Crystal; Space group; Case; experimental value; Theory; Remark; Result
amorphous Ta78Ni22; -; -; -; r²SCAN; "a learned potential made the glass; some cells are partly ordered"; specific electrical resistance at room temperature (Kubo-Greenwood) 152 μΩ-cm
Ge2As2Te5; P-3m1; +1% [0001] uniaxial strain; -; LDA; -; calculated minimum direct band gap 0.403 eV
ZrTi2Ga4; I4/mmm; -; -; r²SCAN; -; "Zr 4d projected DOS at the Fermi level (states/eV per Zr atom) 0.90; Ti 3d projected DOS at the Fermi level (states/eV per Ti atom) 1.30; Ga 4s projected DOS at the Fermi level (states/eV per Ga atom) 0.011; Ga 4p projected DOS at the Fermi level (states/eV per Ga atom) 0.16"
CaMnF6; R-3; start: r²SCAN; -; spin-polarised G0W0 from r²SCAN; -; energy of the lowest unoccupied d state above the CBM (G0W0 from r2SCAN) 0.00 eV
C8H8ClCuN2; P-1; -; -; r²SCAN+rVV10; -; E_form -0.1 eV/atom
antiperovskite Ca3SnO; Pm-3m; point defect Cl_O; -; HSE06; -; "(+1/0) level relative to the valence band maximum 0.37 eV; (+1/0) level's depth below the conduction band minimum 0.00 eV"
GdPd3; Pm-3m; -; formation enthalpy -319 kJ/mol (powder, direct synthesis calorimetry); r²SCANh; -; E_form -0.9 eV/atom
CeRhSn; P-62m; -; -; r²SCAN; -; net spin moment 0.0 μB/atom
SrMgZnSi2; I-4m2; -; -; r²SCAN; -; volume per atom 21 Å³ per atom
LaInO3; P63/mmc; -; -; PBEsol; -; lowest zone-centre optic mode frequency (negative when imaginary) 68.63 cm^-1
La2Pt2O7; Fd-3m; temperature: 300; -; Boltzmann equation in PET-MAD, on a structure that the potential relaxed and DFT didn't; -; "κC/(κP + κC) at room temperature (phonon BTE, ML potential) 3.78 %; 4-phonon scattering normalised by total scattering for heat-transporting modes at room temperature (phonon Boltzmann equation, MLFF) 8.8 %; phonon mean free path at 50% cumulative lattice thermal conductivity at room temperature (BTE, machine-learning potential) 176.1 nm; MLIP lattice thermal conductivity in the a direction at room temperature from the phonon BTE 14.26 W m-1 K-1; κph,b (300 K, MLIP + BTE) 14.26 W m-1 K-1; c-axis lattice thermal conductivity at room temperature from the Boltzmann transport equation with a machine-learned potential 14.26 W m-1 K-1"
Ti2MnFe; Fm-3m; -; -; r²SCAN; -; "volume magnetization μ0M 0.40 T; spin polarization at the Fermi level -46 %"
In5AlP3Sb3; P3m1; -; -; optPBE-vdW; -; lowest zone-centre optic mode frequency (negative when imaginary) 25.20 cm^-1
GeNF; Cmc2_1; -; -; HSE06; -; "electronic dielectric constant 3.24; refraction index 1.80; optical anisotropy Δn 0.265; sub-bandgap reflectance 0.082; electronic polarizability 3.87 Å³ per formula unit"
FeTiSbO6; P42nm; -; -; r²SCAN+U; -; Fe-projected spin moment magnitude from a calculation with spin-orbit coupling 4.04 μ_B
Sn6Te5Se; C2/m; -; -; r²SCAN+rVV10; -; "elastic stiffness C11 88.0 GPa; elastic stiffness C12 19.9 GPa; elastic stiffness C13 35.2 GPa; elastic stiffness C22 87.1 GPa; elastic stiffness C23 35.9 GPa; elastic stiffness C33 72.1 GPa"
Ta2WRe; Fm-3m; -; -; the RPA on formation and cohesion (on r²SCAN's orbitals); -; "cohesive energy E_coh from ACFDT-RPA 8.41 eV/atom; ΔEf^RPA -0.297 eV/atom"
K2NiF4-type Rb2MgF4; I4/mmm; -; -; r²SCAN; -; "mean Bader effective charge QB of Rb 0.89 e; mean Bader effective charge QB of Mg 1.79 e; mean Bader effective charge QB of F -0.89 e"
Fe8Pt; I4/mmm; (100) surface, ending in 3 Fe over Fe2Pt; -; r²SCAN; -; tensile surface stress τ averaged over in-plane directions 2.7 N/m
Co2Cu2Al3; Cm; neutral Al-on-Co antisite (13-fold site), 35-atom cell, from the pure elements; -; PBEsol; -; formation enthalpy 0.7 eV
Pd6CuAg2Zn3; P-1; -; -; SG4; -; E_form -0.2 eV/atom
HfNi4Rh; F-43m; -; -; r²SCAN; metallic, and in good metals electrons carry most of the heat; "bulk-to-shear modulus ratio 2.01; vl 5.63 km s⁻¹; transverse speed of sound 3.08 km s⁻¹; Debye sound velocity vD 3.43 km s⁻¹; Debye temp. 441 K; lower limit of lattice thermal conductivity 1.2 W m-1 K-1"
Ag2RuF8; C2/m; -; -; r²SCAN; -; "F_vib including zero-point energy at 50 K 45 meV atom⁻¹; F_vib including zero-point energy at 100 K 41 meV atom⁻¹; F_vib including zero-point energy at 200 K 22 meV atom⁻¹; F_vib including zero-point energy at 298 K -6 meV atom⁻¹; F_vib including zero-point energy at 600 K -130 meV atom⁻¹; F_vib including zero-point energy at 1000 K -353 meV atom⁻¹"
MnZr2TiS6; R3; -; -; r²SCAN; -; density of states at the Fermi level 0.19 per eV per atom
Ti3CrGa2C2; P3m1; -; -; r²SCAN; -; "elastic stiffness C11 301 GPa; elastic stiffness C12 65.8 GPa; elastic stiffness C13 71.4 GPa; elastic stiffness C33 288 GPa; elastic stiffness C44 120 GPa; elastic stiffness C14 2.7 GPa"
CaBiO3; P21/c; -; -; r²SCAN with spin–orbit coupling; The undoped crystal's own electrons and holes change the coefficient by 10 μV/K or more up to 10¹⁹ per cm³ at 900 K, and the second set's often at heavier doping and lower temperature too. Those values hang on the gap, and on giving electrons and holes the same relaxation time. r2SCAN usually makes a gap too narrow. HSE06 gives these bands a gap of 1.44 eV; "intrinsic σ/τ along the most conductive axis at 600 K 0.0016 ×10¹⁸ per Ω m s; intrinsic σ/τ along the most conductive axis at 900 K 0.056 ×10¹⁸ per Ω m s; undoped σ/τ along the second-best conducting axis at 600 K 0.0014 ×10¹⁸ per Ω m s; undoped σ/τ along the second-best conducting axis at 900 K 0.048 ×10¹⁸ per Ω m s; lowest principal conductivity over scattering time at 600 K without doping 0.00041 ×10¹⁸ per Ω m s; lowest principal conductivity over scattering time at 900 K without doping 0.014 ×10¹⁸ per Ω m s"
FeNiPt4; Cmmm; -; -; r²SCAN; -; E_form -0.3 eV/atom
huanghoite-(Ce) (BaCe(CO3)2F); -; -; -; r²SCAN+U; -; "O c-axis RMS displacement at 298 K 0.123 Å; root mean square atomic displacement (O, ⊥ c, 298 K) 0.107 Å; F c-axis RMS displacement at 298 K 0.096 Å; root mean square atomic displacement (F, ⊥ c, 298 K) 0.214 Å"
ordered ZnSe0.2S0.8; I-4m2; point defect S_Zn, 4e (0, 0, 0.2); -; r²SCAN with HSE06 band edges; -; "(-1/-2) level relative to the valence band maximum 2.04 eV; (-1/-2) level's depth below the conduction band minimum 1.00 eV"
Y2SnN; P63/mmc; -; -; r²SCAN; -; "N NQCC (absolute value) 0.097 MHz; highest ν_NQR(N) 0.073 MHz"
AgFeF4; Pmna; -; -; r²SCAN+U; -; calculated minimum vertical gap between the valence and conduction bands 1.94 eV
Y2Ni3CuSn4; P-4m2; -; -; r²SCAN; -; Fermi-level DOS including spin-orbit effects 0.41 per eV per atom